Calculated properties

| formula | space group | system | theory | remark | result | experiment |
|---|---|---|---|---|---|---|
| intermetallic LaMg4Zn8 | I4/mmm | - | r²SCAN | - | lanthanum 5d density of states at the Fermi energy per eV per lanthanum atom 0.65; lanthanum 4f density of states at the Fermi energy per eV per lanthanum atom 0.091; zinc 3d density of states at the Fermi energy per eV per zinc atom 0.005 | - |
| YInF6 (yttrium indium fluoride) | Fm-3m | substitutional Mg on the In site | DD-RSH-CAM | further charges may be stable | (0/-1) level relative to the valence band maximum 5.02 eV; (0/-1) level's depth below the conduction band minimum 8.26 eV | - |
| K3Mn2Cl7 (potassium manganese chloride) | I4/mmm | - | r²SCAN+U+rVV10 | - | Bader volume averaged over K sites 22.3 Å3; Bader volume averaged over Mn sites 10.8 Å3; Bader volume averaged over Cl sites 31.9 Å3 | - |
| TiP2Se6 | Fdd2 | - | r²SCAN with spin–orbit coupling | - | valence-band spin splitting Δv 18 meV; spin splitting of the conduction band 8 meV | - |
| LaAgSb2 (lanthanum silver antimonide) | P4/nmm | - | PBEsol with spin–orbit coupling | - | ρa(300 K) 20 micro-ohm cm; resistivity ρc at T = 300 K 160 micro-ohm cm | - |
| ordered Ba0.5Sr0.5Ga2O4 | Imm2 | - | r²SCAN | - | Ba phonon band center 83 cm-1; Sr phonon band center 141 cm-1; Ga phonon band center 255 cm-1; O phonon band center 439 cm-1 | - |
| zinc-blende GaP | F-43m | Mg on Ga's site next to N on P's site | r²SCAN | - | E(d = 4.52 Å) − E(nearest pair) for q = -1 (lowest found) 0.83 eV | - |
| In(SeO3)(OH) | P-1 | native O interstitial, under the most favorable growth conditions for the defect | r²SCAN with HSE06 band edges | further charges may be stable | charge-state 0 formation energy (EF at the VB maximum) 0.98 eV; charge-state -2 formation energy (EF at the VB maximum) 7.93 eV | - |
| Cd4TeSe3 | Pmm2 | - | r²SCAN | - | Kurtz–Perry effective second-harmonic generation coefficient dKP 35.3 pm/V; maximum SHG coefficient d for parallel pump and harmonic polarizations 48.5 pm/V; Miller's delta 0.176 pm/V | - |
| intermetallic Nb2Ni2Al | Cmmm | - | r²SCAN | - | mean imaginary dielectric constant ε₂ due to interband transitions at wavelengths of 800 to 2500 nm 37 | - |
| ordered Mg0.5Zn0.5Te | P3m1 | - | r²SCAN+rVV10 | - | mass density 5.09 g/cc; signed distance to the hull of all other phases (positive above) 100 meV atom⁻¹; E_coh 2.81 eV atom⁻¹ | - |
| SrAlInSnO6 | R3 | -1% (11-20) biaxial strain | RS-DDH | - | computed Eg^dir 5.875 eV | - |
| AgIr(SO4)2 | C2/m | holes | r²SCAN with spin–orbit coupling | - | maximum power factor divided by relaxation time at 300 K 14 ×10¹⁰ W/(m K² s); maximum power factor divided by relaxation time at 600 K 16 ×10¹⁰ W/(m K² s); maximum power factor divided by relaxation time at 900 K 14 ×10¹⁰ W/(m K² s) | - |
| SrRu2P2 (strontium ruthenium phosphide) | I4/mmm | - | r²SCAN | - | electric field gradient Vzz at Sr -4.67 ×10²¹ V/m²; electric field gradient asymmetry η at the strontium nucleus 0.00; magnitude of the Sr quadrupole coupling constant 34.5 MHz; highest ν_NQR(Sr) 5.74 MHz; electric field gradient Vzz at Ru 5.49 ×10²¹ V/m²; electric field gradient asymmetry η at the ruthenium nucleus 0.00 | - |
| wolframite-type gallium tantalate | P2/c | native O interstitial, under the most favorable growth conditions for the defect | r²SCAN with HSE06 band edges | - | charge-state +2 formation energy (EF at the VB maximum) 1.38 eV; charge-state +1 formation energy (EF at the VB maximum) 2.26 eV; charge-state 0 formation energy (EF at the VB maximum) 3.35 eV; charge-state -1 formation energy (EF at the VB maximum) 6.56 eV; charge-state -2 formation energy (EF at the VB maximum) 9.26 eV | - |
| intermetallic TmNiGa2 | Cmcm | - | r²SCAN | - | spectral width of the hyperbolic regime 0.00 eV; mean imaginary dielectric constant ε₂ due to interband transitions at wavelengths of 800 to 2500 nm 26 | - |
| Rb2PbCe2S6 (rubidium lead cerium sulfide) | C2/m | - | r²SCAN+rVV10 | - | average QTAIM charge of Rb 0.82 e; average QTAIM charge of Pb 1.06 e; average QTAIM charge of Ce 1.96 e; average QTAIM charge of S -1.11 e | - |
| V4SiSe8 | F-43m | - | r²SCAN | - | B0 57 GPa | - |
| lanthanum borate | Pnma | at 600 kelvin | r²SCAN | - | κL 2.2 W/(m K); lattice thermal conductivity without isotope scattering 2.4 W/(m K); lattice thermal conductivity κL for 100 nm grains 2.0 W/(m K); lattice component of thermal diffusivity 0.78 mm²/s; volumetric heat capacity at constant volume 2.87 MJ/(m³ K); heat-capacity-weighted anharmonic linewidth (% of frequency) 4.8 | - |
| CeHI2 | R3m | - | rVV10+SOC | - | electronic DOS in a window of about ±0.2 eV centered on the Fermi energy 1.570 states/eV per atom; largest single-site spin moment (m_max) 0.929 μB; max. abs. orbital moment on a single atom 0.741 μB | - |
| CaPtO3 | Cmcm | - | r²SCAN | - | modulus of rigidity (G) 80.5 GPa; E 209 GPa; ν 0.30; mass density 8.23 g/cc; bulk modulus B 168 GPa; A^U 0.70 | - |
| PbTi3O7 (lead titanium oxide) | P2_1/m | substitutional Sn on the Pb site, on 1 of 4 sublattice sites | HSE06 | - | computed largest eigenvalue gap in the neighborhood of the Fermi level 2.696 eV; computed E_LUMO − E_HOMO 2.696 eV | - |
| intermetallic Ca8Pd3Pt2 | Cmmm | - | r²SCAN | - | CIE L* 83; a* coordinate in CIELAB color space -3; color parameter b* 9; chroma C* 9 | - |
| intermetallic BaZnIn2Sn | Imm2 | - | r²SCAN | - | imaginary dielectric function ε2 (interband only) at 0.5 eV 83; imaginary dielectric function ε2 (interband only) at 0.75 eV 41; imaginary dielectric function ε2 (interband only) at 1 eV 28; imaginary dielectric function ε2 (interband only) at 1.25 eV 25; imaginary dielectric function ε2 (interband only) at 1.5 eV 28; imaginary dielectric function ε2 (interband only) at 2 eV 23 | - |
| Pm-3n V3Sb(110) on top of Immm K2PtS2(001), lattice match 3 | - | - | r²SCAN+rVV10 | - | shortest nearest-neighbor distance across the interface 2.29 Å; interfacial dipole shift 3.19 eV | - |
| Pmc21 AlInN2(010) [wurtzite (10-10)] on Fm-3m PbTe(100) | - | - | r²SCAN+rVV10 | - | work of separation per unit area 0.98 J/m2; shortest nearest-neighbor distance across the interface 2.34 Å; interfacial dipole shift -0.05 eV | - |
| Na7As (sodium arsenide) | P4/mmm | - | r²SCAN, from the optical spectrum | - | free-carrier plasma energy 2.89 eV | - |
| C15H10Br2O | P-1 | - | HSE06 | - | computed smallest direct gap 4.79 eV; computed band gap including spin-orbit coupling 4.75 eV | - |
| Ba2Mg(BO3)2 | R-3m | - | r²SCAN | - | pressure coefficient of the highest-frequency mode 5.4 cm-1/GPa; Grüneisen parameter of the highest-frequency mode 0.39; minimum mode Grüneisen parameter for frequencies at or above 50 cm-1 -0.1; modulus of volume elasticity 89 GPa | - |
| strontium carbide | P4_2/mnm | - | rev-vdW-DF2 | - | volume 20.3 Å3/atom | SrC2 (I4/mmm): volume = 19.09 Å³/atom (diffraction) |
| CsGeSbCl6 | P312 | - | PET-OMAD-S (machine-learned potential) | - | frequency of the lowest Γ-point optical mode (negative values denote imaginary frequencies) -74.94 cm-1 | - |
| silver selenide | P4/nmm | - | r²SCAN+rVV10 | - | computed smallest direct gap 1.69 eV | Ag2Se (P212121): band gap = 0.2 eV (polycrystal) |